r²SCAN gives hcp Ag (No. 194) a D(E) averaged from about 0.2 eV below to about 0.2 eV above E$_F$ of 0.277 states/eV per atom and an average Fermi velocity of 13.75 10⁵ m/s. PBE+D3(BJ) gives K3SbAs2Cl2 (Fmm2) (at 3 GPa) (remark: doubtful) a D(E) averaged from about 0.2 eV below to about 0.2 eV above E$_F$ of 0.180 states/eV per atom. GGA-PBE gives diamond-cubic Ge (Fd-3m) (+0.75% biaxial strain in the (001) plane) (remark: doubtful) a D(E) averaged from about 0.2 eV below to about 0.2 eV above E$_F$ of 0.031 states/eV per atom. WC gives tetragonal LaAlGe (No. 129) a D(E) averaged from about 0.2 eV below to about 0.2 eV above E$_F$ of 0.663 states/eV per atom. DFT-LDA predicts that rock-salt YSe (Fm-3m) has a D(E) averaged from about 0.2 eV below to about 0.2 eV above E$_F$ of 0.480 states/eV per atom, an average Fermi velocity of 8.702 10⁵ m/s, a direction-averaged ω$_p$ of 6.629 eV and a directionally averaged resistivity–mean free path product of 10.29 10⁻¹⁶ Ω m². GGA-PBEsol predicts that L21 TiPd$_2$Al has a D(E) averaged from about 0.2 eV below to about 0.2 eV above E$_F$ of 0.852 states/eV per atom and an average Fermi velocity of 2.978 10⁵ m/s. r²SCAN predicts that Ti3AlC (Pm-3m) (-1.5% biaxial strain in the (001) plane) has a D(E) averaged from about 0.2 eV below to about 0.2 eV above E$_F$ of 0.561 states/eV per atom, a direction-averaged ω$_p$ of 3.217 eV, an in-plane Drude plasma frequency of 3.107 eV, a Drude plasma energy ħω_p along the c axis of 3.426 eV, a directionally averaged resistivity–mean free path product of 15.86 10⁻¹⁶ Ω m² and a product of resistivity and electron mean free path in the ab plane of 16.89 10⁻¹⁶ Ω m². GGA-PBEsol gives TiVC (R3m) a D(E) averaged from about 0.2 eV below to about 0.2 eV above E$_F$ of 0.850 states/eV per atom, an average Fermi velocity of 2.767 10⁵ m/s, a G$_{Hill}$ of 46.13 GPa, an E$_{Hill}$ of 127.7 GPa, an elastic tensor component C$_{11}$ of 333.1 GPa and an elastic tensor component C$_{12}$ of 120.7 GPa. GGA-PBEsol predicts that rock-salt ZrN (Fm-3m) (at 16 GPa) has a D(E) averaged from about 0.2 eV below to about 0.2 eV above E$_F$ of 0.306 states/eV per atom, an average Fermi velocity of 10.85 10⁵ m/s, a direction-averaged ω$_p$ of 9.282 eV and a directionally averaged resistivity–mean free path product of 6.346 10⁻¹⁶ Ω m². Experimentally, ZrN (Fm-3m) has a plasma energy of 8.07 eV (film, 295 K, Drude-Lorentz fit to published optical spectra). LDA (VWN) predicts that rock-salt YS has a D(E) averaged from about 0.2 eV below to about 0.2 eV above E$_F$ of 0.439 states/eV per atom and an average Fermi velocity of 9.014 10⁵ m/s. PBEsol+SOC gives the (001) surface of Re2SiGe (P21) (9.7 Å film) a D(E) averaged from about 0.2 eV below to about 0.2 eV above E$_F$ of 0.690 states/eV per atom. GGA-PBE predicts that fluorite-type PtAl$_2$ (No. 225) has a D(E) averaged from about 0.2 eV below to about 0.2 eV above E$_F$ of 0.400 states/eV per atom and an average Fermi velocity of 9.888 10⁵ m/s. r²SCAN gives body-centered cubic Na a D(E) averaged from about 0.2 eV below to about 0.2 eV above E$_F$ of 0.449 states/eV per atom, an average Fermi velocity of 11.00 10⁵ m/s, a G$_{Hill}$ of 2.85 GPa, an E$_{Hill}$ of 7.62 GPa, an elastic tensor component C$_{11}$ of 8.71 GPa and an elastic tensor component C$_{12}$ of 7.18 GPa. Experimentally, it has a shear modulus of 2.53 GPa, a Young's modulus of 6.8 GPa (bcc), a C11 of 7.59 GPa (bcc) and a C12 of 6.2 GPa (bcc, 298 K). GGA-PBEsol gives cubic TaW$_3$ (No. 221) a D(E) averaged from about 0.2 eV below to about 0.2 eV above E$_F$ of 1.338 states/eV per atom and an average Fermi velocity of 3.743 10⁵ m/s. GGA-PBEsol predicts that hexagonal SrAg$_5$ (No. 191) has a D(E) averaged from about 0.2 eV below to about 0.2 eV above E$_F$ of 0.414 states/eV per atom, a direction-averaged ω$_p$ of 6.440 eV, an in-plane Drude plasma frequency of 5.478 eV, a Drude plasma energy ħω_p along the c axis of 8.026 eV, a directionally averaged resistivity–mean free path product of 11.43 10⁻¹⁶ Ω m² and a product of resistivity and electron mean free path in the ab plane of 14.48 10⁻¹⁶ Ω m². GGA-PBE predicts that Pt2Al3 (P-3m1) (+0.5% uniaxial strain along [0001]) has a D(E) averaged from about 0.2 eV below to about 0.2 eV above E$_F$ of 0.175 states/eV per atom, a total energy per atom referenced to zero strain of 0.312 meV atom⁻¹ and a uniaxial stress σ (positive in tension) of 1.274 GPa.